barium yttrium oxide (BaY<sub>2</sub>O<sub>4</sub>) (Fd-3m, no. 227)
functional: PBEsol, harmonic
ratio of the lowest phonon gap's upper edge to its lower (1 if there is no gap) by PBEsol: 1.06
zero-point energy by PBEsol: 51.5 meV per atom
vibrational entropy at 298 K by PBEsol: 167.3 J/(mol K)

ThLa<sub>2</sub>O<sub>5</sub> (R-3m, no. 166), element: Th
functional: PBEsol, harmonic
ratio of the lowest phonon gap's upper edge to its lower (1 if there is no gap) by PBEsol: 1
zero-point energy by PBEsol: 50.7 meV per atom
vibrational entropy at 298 K by PBEsol: 196.0 J/(mol K)
harmonic heat capacity at 298 K by PBEsol: 168.8 J/(mol K)
mean frequency of Th's vibrations by PBEsol: 134 cm⁻¹
root-mean-square displacement of Th along one axis at 298 K by PBEsol: 0.059 Å

PrCoO3 (R-3c)
functional: PBEsol, harmonic
ratio of the lowest phonon gap's upper edge to its lower (1 if there is no gap) by PBEsol: 1.04
zero-point energy by PBEsol: 60.4 meV per atom
vibrational entropy at 298 K by PBEsol: 104.5 J/(mol K)

Cu<sub>3</sub>RbSe<sub>2</sub> (P-3m1, no. 164), element: Cu
functional: PBEsol, harmonic
ratio of the lowest phonon gap's upper edge to its lower (1 if there is no gap) by PBEsol: 1.2
zero-point energy by PBEsol: 24.0 meV per atom
vibrational entropy at 298 K by PBEsol: 259.8 J/(mol K)
harmonic heat capacity at 298 K by PBEsol: 142.8 J/(mol K)
mean frequency of Cu's vibrations by PBEsol: 137 cm⁻¹
root-mean-square displacement of Cu along one axis at 298 K by PBEsol: 0.165 Å

RbK2Cd3Sb3 (P-62m), element: K
functional: PBEsol, harmonic
ratio of the lowest phonon gap's upper edge to its lower (1 if there is no gap) by PBEsol: 1
zero-point energy by PBEsol: 16.3 meV per atom
vibrational entropy at 298 K by PBEsol: 452.7 J/(mol K)
mean frequency of K's vibrations by PBEsol: 81 cm⁻¹
mean force constant of K by PBEsol: 16 N/m
root-mean-square displacement of K along one axis at 0 K by PBEsol: 0.0747 Å

pyrite-type ruthenium ditelluride (RuTe2), element: Te
functional: PBEsol, harmonic
ratio of the lowest phonon gap's upper edge to its lower (1 if there is no gap) by PBEsol: 1
zero-point energy by PBEsol: 31.1 meV per atom
vibrational entropy at 298 K by PBEsol: 97.2 J/(mol K)
mean frequency of Te's vibrations by PBEsol: 153 cm⁻¹
mean force constant of Te by PBEsol: 191 N/m
root-mean-square displacement of Te along one axis at 0 K by PBEsol: 0.0311 Å
experiment: standard entropy 94.95 J/(mol K) (powder, 298.15 K, adiabatic calorimetry)

MnNiCu<sub>2</sub>O<sub>6</sub> (R3, no. 146)
functional: PBEsol, harmonic
ratio of the lowest phonon gap's upper edge to its lower (1 if there is no gap) by PBEsol: 1
zero-point energy by PBEsol: 65.4 meV per atom
vibrational entropy at 298 K by PBEsol: 174 J/(mol K)

CsRbCoH5 (P21/m)
functional: PBEsol, harmonic
ratio of the lowest phonon gap's upper edge to its lower (1 if there is no gap) by PBEsol: 1.08
zero-point energy by PBEsol: 124.4 meV per atom
vibrational entropy at 298 K by PBEsol: 159.2 J/(mol K)